Simulation summary

With HSE06, we obtain for Li2MnScS4 [P2/m, #10] a calculated band gap in one spin channel of 2.59 eV.
Calculations on the (10-10) TiCrAs2 surface [P-3m1, #164] (As termination above Cr) with r²SCAN yield a μ_loc (topmost Cr atoms) of 3.22 Bohr magnetons.
With r²SCAN, we obtain for Li2PtS2 [Cmc2_1, #36] a lowest optical phonon frequency at Γ (imaginary shown as negative) of 11.43 cm⁻¹, an average high-frequency dielectric constant of 7.303 and a polarization-averaged long-wavelength refractive index of 2.702.
Calculations on mobile holes (h⁺) in LaBiF6 [Amm2, #38] with r2SCAN with spin–orbit coupling yield a thermopower at 300 K for a doping level of 1e+18 cm⁻³ of 713 μV/K, a thermopower at 300 K for a doping level of 1e+19 cm⁻³ of 515 μV/K, a thermopower at 300 K for a doping level of 1e+20 cm⁻³ of 320 μV/K and a thermopower at 300 K for a doping level of 1e+21 cm⁻³ of 137 μV/K.
With HSE06, we obtain for Sr2SnO4 [P42/ncm] an electronic part of the relative permittivity (εel) of 3.49, a minimum optical phonon frequency at q = 0 of 54 cm⁻¹ and a highest phonon frequency at Γ with the non-analytical term correction of 761 cm⁻¹.
With r²SCAN, we obtain for Ta4SnC2Te [P-6m2, #187] a volume per atom of 16.1 Å3/atom.
With HSE06 with spin–orbit coupling, we obtain for electron transport in Li2In2SiS6 [Cc, #9] a thermopower at 300 K for a doping level of 1e+18 cm⁻³ of -376 μV/K, a thermopower at 300 K for a doping level of 1e+19 cm⁻³ of -188 μV/K and a thermopower at 300 K for a doping level of 1e+20 cm⁻³ of -58 μV/K.
With r2SCAN with spin–orbit coupling, we obtain for holes in Mg2BN2Br [C2/c] a peak τ-scaled power factor σS²/τ at 300 K of 14 ×10¹⁰ W/(m K² s), a peak τ-scaled power factor σS²/τ at 600 K of 25 ×10¹⁰ W/(m K² s) and a peak τ-scaled power factor σS²/τ at 900 K of 31 ×10¹⁰ W/(m K² s).
With PET-OMat-S (machine-learned potential), we obtain for Nb3V2Cr [P2/m, #10] a volume per atom of 15.6 Å3/atom.
With HSE06+D3(BJ), we obtain for TeO2 [Pmc2_1, #26] an enthalpy of formation of -0.94 eV/atom. As measured, TeO2 (P41212) has a formation enthalpy of -322.7 kJ/mol.
With r²SCAN, we obtain for Nb3Rh4Pd [Pmma] a resistivity–mean free path product along the worst axis of 23.1 ×10⁻¹⁶ Ω m².
With r2SCAN+rVV10, we obtain for Ga2Se2S [Imm2, #44] an average self-force constant of Ga of 170 N/m, an average self-force constant of Se of 139 N/m and an average self-force constant of S of 146 N/m.
Calculations on Cs2CO3 [P2_1/c, #14] with HSE06+D3 yield a volume per atom of 20.4 Å3/atom. Measurements on it find a volume of 21.21 Å³/atom (diffraction).
Calculations on RbPbMnBr5 [C2/c, #15] with r2SCAN+U+rVV10 yield an effective mass of holes at 3° to the c-axis of 0.68 m0, a mh* (∥ b) of 8.7 m0 and a hole effective mass at 3° from the normal to the bc plane of 11 m0.
Calculations on Y2CS [R3m, #160] with r²SCAN yield a calculated smallest direct band-gap energy Eg,dir of 0.66 eV.
Calculations on the Al/6H-SiC(0001) interface with r2SCAN with HSE06 band edges (remark: this method failed its lab check) yield an n-type Schottky barrier height of 1.30 eV and a p-type Schottky barrier height of 1.61 eV. Measurements on Al on SiC (6H) find a Schottky barrier for electrons of 0.89 eV (300 K, n-type, C face, I-V) and a Schottky barrier for holes of 1.45 eV (p-type, C-V).
With r2SCAN+rVV10, we obtain for C18H54B2P2Si4 [P-1, #2] a bandgap pressure coefficient αP of 274 meV/GPa, a calculated volume deformation potential of the band gap aV of -2.37 eV, a calculated logarithmic volume derivative of the minimum direct bandgap of -2.57 eV and a bulk modulus under hydrostatic loading of 8.6 GPa.
With r2SCAN with HSE06's shift, we obtain for Zr0.85Ti0.09Al0.06O1.97 glass (remark: a learned potential made the glass) a calculated Tauc gap energy ET of 4.590 eV and an optical constant n at 633 nm of 2.218.
Calculations on the (201) Y3TaN4 surface [Cmmm, #65] with PBEsol yield a surface energy σ of 1.20 J m-2.
With LDA, we obtain for K2PdF3Br [Amm2] (remark: doubtful: it includes the strain energy of another functional's geometry) an enthalpy of formation of -2.11 eV/atom.
With r2SCAN+rVV10, we obtain for ZrInBi [I4/mmm, #139] a 4d-projected local density of states at the Fermi level per eV per zirconium atom of 0.33, a 5s-projected local density of states at the Fermi level per eV per indium atom of 0.038, a 5p-projected local density of states at the Fermi level per eV per indium atom of 0.15, a 6s-projected local density of states at the Fermi level per eV per bismuth atom of 0.031 and a 6p-projected local density of states at the Fermi level per eV per bismuth atom of 0.17.
With r²SCAN, we obtain for TaFe4In [F-43m, #216] a magnitude of the spin contribution to the tantalum magnetic moment in the presence of SOC of 0.84 Bohr magnetons, a magnitude of the spin contribution to the iron magnetic moment in the presence of SOC of 2.45 Bohr magnetons and a spin contribution to the total magnetic moment with SOC of 8.08 μB per formula unit.
Calculations on Sm6RuO12 [R-3, #148] with r²SCAN (remark: 4f levels left out) yield a calculated smallest direct band-gap energy Eg,dir of 0.11 eV.
Calculations on Ni3Fe [Pmmn, #59] (biaxially strained by -3% in the (001) plane) with HSE06 yield a near-Fermi-level density of states (DOS, window half-width ≈ 0.2 eV) of 0.293 states/eV per atom, a spin polarisation of the electronic states near the Fermi level of -31.05 % and a maximum atom-resolved spin moment of 3.353 Bohr magnetons. Experiment gives unstrained Ni3Fe (Cu3Au type, Pm-3m) an ordered moment of 2.99 μB (for Fe, ordered state).